Within PET-OMAD-S (machine-learned potential), cubic Ba3SrCl8 (Pm-3m, No. 221) is found to have a VRH shear modulus G of 10.25 GPa, a polycrystalline Young's modulus (Hill) of 27.84 GPa, a highest Gamma-point phonon wavenumber of the calculated cell of 189.3 cm⁻¹, a ΔE_mix vs. Fm-3m SrCl2 and Fm-3m BaCl2 of 4.803 meV/atom, a ν_VRH of 0.358 and an aggregate compressional wave velocity VP of 3.619 km/s.
Within PET-OMAD-S (machine-learned potential), cubic K4HCl3 (Pm-3m, No. 221) is found to have a VRH shear modulus G of 10.29 GPa, a polycrystalline Young's modulus (Hill) of 25.74 GPa, a highest Gamma-point phonon wavenumber of the calculated cell of 366.3 cm⁻¹, a ΔE_mix vs. Fm-3m KCl and Fm-3m KH of 16.35 meV/atom, a ν_VRH of 0.250 and an aggregate compressional wave velocity VP of 4.063 km/s.
tetragonal YRu2Ge2 (I4/mmm, No. 139) was studied in PET-OMAD-S (machine-learned potential), where its VRH shear modulus G equals 56.29 GPa, its polycrystalline Young's modulus (Hill) equals 148.4 GPa, its stiffness matrix element C11 equals 212.0 GPa, its stiffness matrix element C12 equals 89.01 GPa, its stiffness matrix element C13 equals 107.3 GPa and its stiffness matrix element C33 equals 191.4 GPa.
rock-salt AgCl was studied in PET-OMAD-S (machine-learned potential), where its VRH shear modulus G equals 7.98 GPa, its polycrystalline Young's modulus (Hill) equals 22.80 GPa, its stiffness matrix element C11 equals 75.25 GPa, its stiffness matrix element C12 equals 42.50 GPa, its stiffness matrix element C44 equals 4.71 GPa and its ν_VRH equals 0.429. Experiment gives it a shear modulus of 8.1 GPa (rock salt, 300 K, Hill average of single-crystal constants, ultrasonic pulse), a Young's modulus of 20 GPa, a C11 of 59.2 GPa (rock-salt, single crystal, 300 K), a C12 of 39.1 GPa (at a low temperature, from ultrasonic speeds of sound, on a single crystal), a C44 of 6.25 GPa (single crystal, 293 K, ultrasonic) and a Poisson's ratio of 0.414 (isotropic average of measured elastic constants).
Within GGA-PBEsol, cubic Sn3PbTe4 (Pm-3m, No. 221) is found to have a VRH shear modulus G of 30.23 GPa, a polycrystalline Young's modulus (Hill) of 74.87 GPa, a highest Gamma-point phonon wavenumber of the calculated cell of 96.27 cm⁻¹, a ΔE_mix vs. Fm-3m PbTe and Fm-3m SnTe of 5.412 meV/atom, a ν_VRH of 0.238 and an aggregate compressional wave velocity VP of 3.524 km/s.
Within GGA-PBEsol, akimotoite (MgSiO3) (R-3) (at 6 GPa) is found to have a VRH shear modulus G of 135.8 GPa, a polycrystalline Young's modulus (Hill) of 340.1 GPa, a stiffness matrix element C11 of 473.2 GPa, a stiffness matrix element C12 of 166.9 GPa and a stiffness matrix element C13 of 104.2 GPa. As measured, MgSiO3 (ilmenite structure, R-3) at ambient pressure has a shear modulus of 132 GPa (298 K, isotropic average), a C11 of 472 GPa (298 K) and a C12 of 168 GPa (298 K). As measured, MgSiO3 (ilmenite, R-3) at ambient pressure has a C13 of 70 GPa (single crystal). As measured, MgSiO3 (phase not stated) at ambient pressure has a Young's modulus of 90 GPa (ceramic).
Within GGA-PBEsol, Cd4TeSe3 (Cm) is found to have a VRH shear modulus G of 14.21 GPa, a polycrystalline Young's modulus (Hill) of 38.84 GPa, a highest Gamma-point phonon wavenumber of the calculated cell of 180.2 cm⁻¹, a ΔE_mix vs. P63mc CdSe and P63mc CdTe of 11.79 meV/atom, a ν_VRH of 0.367 and an aggregate compressional wave velocity VP of 3.445 km/s.
rhombohedral Ge2Si3C3Sn2 (R3m, No. 160) was studied in SevenNet-0 (machine-learned potential), where its VRH shear modulus G equals 14.70 GPa, its polycrystalline Young's modulus (Hill) equals 41.81 GPa, its stiffness matrix element C11 equals 144.7 GPa, its stiffness matrix element C12 equals 70.08 GPa, its stiffness matrix element C13 equals 59.04 GPa and its stiffness matrix element C33 equals 143.1 GPa.